Compound & Space group & Case & Functional & Remark & Result & measured \\
\hline
Zn2Ti3O8 & C2/m & holes & r2SCAN + SOC & - & highest power factor over relaxation time (300 K) 20 ×10¹⁰ W/(m K² s); highest power factor over relaxation time (600 K) 31 ×10¹⁰ W/(m K² s); highest power factor over relaxation time (900 K) 34 ×10¹⁰ W/(m K² s) & - \\
PuPr$_2$N$_4$ & #55 & - & r2SCAN shifted to the HSE06 gap & 4f levels left out & calculated onset above band gap 0.04 eV & - \\
W$_3$V(110) surface & #71 & - & DFT (r2SCAN) & - & surface energy 3.71 J/m² & - \\
SrTi4(AsO4)6 & R-3 & - & DFT (r2SCAN) & - & bulk over shear modulus 1.35; longitudinal sound speed 5.62 km/s; transverse sound speed 3.43 km/s; mean sound speed 3.79 km/s; Debye temperature 467 K; minimum lattice thermal conductivity 1.2 W/(m K) & - \\
Sc$_4$GeS$_3$ & #139 & - & DFT (r2SCAN) & - & absorption of a small sphere in water (400 to 700 nm) 19 μm²/μm³; absorption of a small sphere in water (700 to 1350 nm) 15 μm²/μm³ & - \\
MoLaCa$_2$O$_5$N(110) surface & #36 & - & DFT (r2SCAN) & - & surface energy 0.54 J/m² & - \\
ditantalum boride & #140 & +1.5% biaxial strain in the (001) plane & DFT-PBEsol & - & volume 13.6 Å³ per atom & unstrained Ta2B (I4/mcm): volume = 13.56 Å³/atom (diffraction) \\
rock-salt calcium monoselenide & #225 & Va$_{Ca}$ center, in the growth that favours it most & r2SCAN+rVV10 with HSE06 band edges & - & formation energy with Fermi level in mid gap 0.90 eV & - \\
HgAg$_2$Br$_2$I$_2$ & #1 & - & DFT (r2SCAN) & - & mean electron effective mass 0.28 electron masses & - \\
calcium carbonate(001) surface & #2 & 18.7 Å film & hybrid DFT (HSE06) & - & surface electron affinity 0.89 eV & - \\
RbInBr2 & P4/mmm & - & r2SCAN + SOC & - & valence spin splitting 0.00 meV; valence spin splitting coefficient α 0.00 eV Å; conduction spin splitting 0.00 meV; conduction spin splitting coefficient α 0.00 eV Å & - \\
SrCaZnSi3 & Fmmm & - & DFT (r2SCAN) & - & unscreened plasma energy of free electrons 3.36 eV; least unscreened plasma energy over polarisations 2.19 eV; lowest plasmon 13.41 eV; sunlight absorbed by an opaque piece 57 %; daylight through a 10 nm film 51 %; width of hyperbolic range 0.07 eV & - \\
Mg30CoCrO32 & P4/mmm & - & r2SCAN+U & - & electrons per atom (filled shells, Co 3d) 7.9; band centre from the valence band top (filled shells, Co 3d) -0.73 eV; electrons per atom (filled shells, Cr 3d) 4.1; band centre from the valence band top (filled shells, Cr 3d) -4.86 eV; electrons per atom (filled shells, O 2p) 5.5; band centre from the valence band top (filled shells, O 2p) -5.34 eV & - \\
C16H21NO2 & P21 & - & r2SCAN+rVV10 & - & electron mass (along b) 1.3 m_e & - \\
KPuO2(CO3) & P63/mmc & - & DFT (r2SCAN) & - & volume 13.9 Å³ per atom & volume = 13.78 Å³/atom (diffraction) \\
ordered W$_{0.75}$Mo$_{0.25}$S$_2$ & #44 & -1% biaxial strain in the (010) plane & r2SCAN+D3(BJ) & - & hole mass (harmonic mean over directions) 0.710 m_e; energy relative to the unstrained cell 3.665 meV/atom; mean in-plane stress, positive in tension -3.192 GPa & - \\
Ba7TiN6 & Pbcn & - & DFT (r2SCAN) & - & volume 22.4 Å³ per atom & - \\
Ti$_3$Cu$_2$P$_6$TeO$_{24}$ & #146 & - & r2SCAN shifted to the HSE06 gap & - & refractive index at long wavelengths 1.95; electronic permittivity 3.81; refractive index at 589 nm 2.36; birefringence at long wavelengths 0.171; birefringence at 589 nm 0.484; onset of direct absorption at 1 per μm 2.13 eV & - \\
melt-quenched amorphous Hf$_{0.57}$La$_{0.23}$Sr$_{0.11}$Si$_{0.09}$O$_{1.775}$ & - & - & r2SCAN+rVV10 & a learned potential made the glass & harmonic heat capacity (500 K) 0.357 J/(g K); harmonic heat capacity (600 K) 0.368 J/(g K) & - \\
FeB-type CuLa & - & - & DFT (r2SCAN) & - & width of hyperbolic range 0.00 eV; mean interband ε2 from 800 to 2500 nm 48 & - \\
beta-barium metaborate & - & - & DFT (r2SCAN) & signs depend on the cell's orientation & electrons' part of the Pockels coefficient (r22) 1.24 pm/V; electrons' part of the Pockels coefficient (r51) -0.02 pm/V; electrons' part of the Pockels coefficient (r13) -0.02 pm/V; electrons' part of the Pockels coefficient (r33) 0.05 pm/V & - \\
Zn2B2SiO7 & P-421m & - & hybrid DFT (HSE06) & - & calculated smallest direct gap 5.616 eV & - \\
MgTi2O4 & Fd-3m & - & LAK & - & density of states within about 0.4 eV of the Fermi level 0.595 states/eV per atom & - \\
F$\bar{4}$3m ErAuSn(110) covered by Pn$\bar{3}$m SiC$_2$N$_4$(110) & - & - & r2SCAN+rVV10 & - & work of separation 1.15 J/m²; shortest distance across 2.25 Å; interface dipole 0.15 eV & - \\